r²SCAN+rVV10 predicts that potassium zinc chloride [#33] has a convex hull distance ΔE_hull of 8 meV/atom, a cohesive energy E_c of 3.21 eV atom⁻¹ and a mass density of 2.47 g cm⁻³.
r²SCAN+rVV10 gives the (102) surface of In2SiTe [I-42d] a surface energy σ of 0.67 J/m2.
DFT (r2SCAN) gives Ca3Pd4Al7 intermetallic [#12] an Im ε_inter at ħω = 0.5 eV of 81, an Im ε_inter at ħω = 0.75 eV of 58, an Im ε_inter at ħω = 1 eV of 48, an Im ε_inter at ħω = 1.25 eV of 35, an Im ε_inter at ħω = 1.5 eV of 26 and an Im ε_inter at ħω = 2 eV of 17.
r²SCAN+D3(BJ)+SOC predicts that Bi_Se (3-fold site) in KCuZrSe3 (potassium copper zirconium selenide) [#63] (1 in 18) (remark: doubtful: it includes the strain energy of another functional's geometry) has a substitution energy E_sub of 2.92 eV.
DFT (r2SCAN) predicts that UPdGa [P-62m] has a U-projected spin moment magnitude from a calculation with spin-orbit coupling of 2.14 μB.
r²SCAN+U gives Li4CrV3O8 (lithium chromium vanadium oxide) [#166] a r2SCAN+U lattice heat capacity per unit volume at 298 K in the harmonic approximation of 3.49 MJ/(m³·K).
DFT (r2SCAN) gives CuAuAl4 [P4/mmm] a CIELAB lightness L* of 65, a CIELAB a* of 6, a b* (CIELAB color) of -21 and a chroma (C*_ab) of 22.
DFT (r2SCAN) gives HgPt4Te3 [Cm] a bulk modulus K of 53 GPa.
HSE06 with spin–orbit coupling predicts that p-type conduction in Ba5B4O10F2 [#15] (remark: The holes are so heavy that they may hop rather than move in bands, which the calculation assumes) has a S at carrier concentration 1e+18 cm⁻³ and T = 600 K of 736 μV/K, a S at carrier concentration 1e+19 cm⁻³ and T = 600 K of 538 μV/K, a S at carrier concentration 1e+20 cm⁻³ and T = 600 K of 339 μV/K and a S at carrier concentration 1e+21 cm⁻³ and T = 600 K of 142 μV/K.
DFT (r2SCAN) gives MnCoPd2Ni2 intermetallic [#10] a N(E) within ~0.2 eV of E_F of 0.642 states/eV per atom, a spin polarization near the Fermi level of -52.96 %, a G_VRH of 54.03 GPa, a modulus of elasticity (Hill average) of 146.6 GPa, a highest spin moment of any atom of 3.730 μB and a Poisson's ratio (Hill) of 0.357.
DFT (r2SCAN) predicts that calcium dihydrogen diphosphate [#15] has a shear modulus of 27.6 GPa, a Young's modulus E of 70.0 GPa, a Poisson ratio (ν) of 0.27, a mass density of 2.50 g cm⁻³, an inverse volume compressibility of 47.4 GPa and a universal elastic anisotropy index of 2.2.
In the lab, MgF2 (P42/mnm) shows a shear modulus of 54.7 GPa (298 K, ultrasonic pulse superposition) and a Young's modulus of 117 GPa (tetragonal, ceramic). r²SCAN+rVV10 gives rutile magnesium fluoride [#136] a shear modulus of 55 GPa and a Young's modulus E of 142 GPa.
r²SCAN+U shifted to the HSE06 gap predicts that NiTi2(PO4)3 [R-3c] has a computed absorption onset energy minus bandgap of 0.01 eV, a direct absorption onset at α = 10 μm⁻¹ of 0.54 eV, a 589 nm absorption coefficient due to k-conserving transitions of 0.00 per μm and an ideal PCE at 0.5 μm absorber thickness (direct transitions only) of 4.2 %.
PBEsol+DMFT at 600 K with a fixed double counting gives Co3Ni2PdCu4 intermetallic [#123] (double counting: fixed, bands: pbesol, kelvin: 600) a relative DMFT spectral weight of the magnetic ions at the poorer gap edge (taken as 0 for no gap or a gap set by a wide band) of 0.00 %.
DFT (r2SCAN) gives Y2ZrO5 [Pnma] (at 600 K) a κ_L along a in a single 100 nm grain of 2.6 W/(m K), a lattice thermal conductivity along the b axis within a single 100 nm grain of 3.6 W/(m K) and a lattice contribution to the thermal conductivity along c within one grain of size 100 nm of 3.1 W/(m K).
r²SCAN+rVV10 predicts that Rh2ZrS5 [P-1] has a formation energy per atom of -0.98 eV atom⁻¹.